Computed values

With r2SCAN+U, we obtain for ScZrMoO6 (P42nm) (remark: without LO-TO splitting) a highest Γ-point phonon frequency of 805 cm-1.
Calculations on AlNbO4 (F-43m) with AM05 (remark: without LO-TO splitting) yield a highest Γ-point phonon frequency of 1028 cm-1.
Calculations on In3Ga5Se5S3 (P3m1) with r2SCAN+D3(BJ) (remark: without LO-TO splitting) yield a highest Γ-point phonon frequency of 321 cm-1.
With PET-MAD-S 1.6+D3(BJ) (machine-learned potential), we obtain for rhombohedral molybdenum disulphide (+1% [1-100] uniaxial strain) (remark: without LO-TO splitting) a highest Γ-point phonon frequency of 437 cm-1. Measurements on unstrained MoS2 (P63/mmc) find a highest zone-centre phonon of 470 cm⁻¹ (300 K, infrared reflectivity).
Calculations on BiNi2FeO6 (R3) with r2SCAN+U (remark: without LO-TO splitting) yield a highest Γ-point phonon frequency of 610 cm-1.
Calculations on calcium scandate (Fd-3m) with CAM-B3LYP (remark: without LO-TO splitting) yield a highest Γ-point phonon frequency of 651 cm-1.
With r2SCAN+rVV10, we obtain for barium orthothiophosphate (R-3m) (remark: has imaginary modes; without LO-TO splitting) a highest Γ-point phonon frequency of 571 cm-1.
Calculations on Ag4SnSb (P4mm) with SevenNet-l3i5 (machine-learned potential) (remark: without LO-TO splitting) yield a highest Γ-point phonon frequency of 120 cm-1.
With PBEsol, we obtain for Ti4GaC2S (P-6m2) (remark: without LO-TO splitting) a highest Γ-point phonon frequency of 647 cm-1.
With PET-MAD-S 1.6 (machine-learned potential), we obtain for HgZn2SSe2 (Cm) (remark: without LO-TO splitting) a highest Γ-point phonon frequency of 293 cm-1.
Calculations on MgGa2GeN4 (I-42m) with r²SCAN (remark: without LO-TO splitting) yield a highest Γ-point phonon frequency of 726 cm-1.
Calculations on ordered Mg0.5Cd0.5Te (P4/mmm) with PBEsol (remark: without LO-TO splitting) yield a highest Γ-point phonon frequency of 159 cm-1.
With r²SCAN, we obtain for InGaHfF6 (C2) (remark: has imaginary modes; without LO-TO splitting) a highest Γ-point phonon frequency of 583 cm-1.
With r²SCAN, we obtain for AuCuHgGeS4 (I-4) (constrained to the AuCuHgSiS4 lattice) (remark: without LO-TO splitting) a highest Γ-point phonon frequency of 375 cm-1.
Calculations on Cs2BaCaZnSe4 (Cm) (+1% biaxial strain parallel to (010)) with r²SCAN (remark: without LO-TO splitting) yield a highest Γ-point phonon frequency of 260 cm-1.
With SevenNet-l3i5 (machine-learned potential), we obtain for MoRu3Si4 (R3) (remark: without LO-TO splitting) a highest Γ-point phonon frequency of 391 cm-1.